compound & symmetry & method & volume per atom [Å3/atom] & measured \\
\hline
SnLi & No. 10 & r²SCAN+rVV10 & 20 & volume 20.53 Å³/atom (diffraction) \\
BiCu & No. 51 & rev-vdW-DF2 & 22 & - \\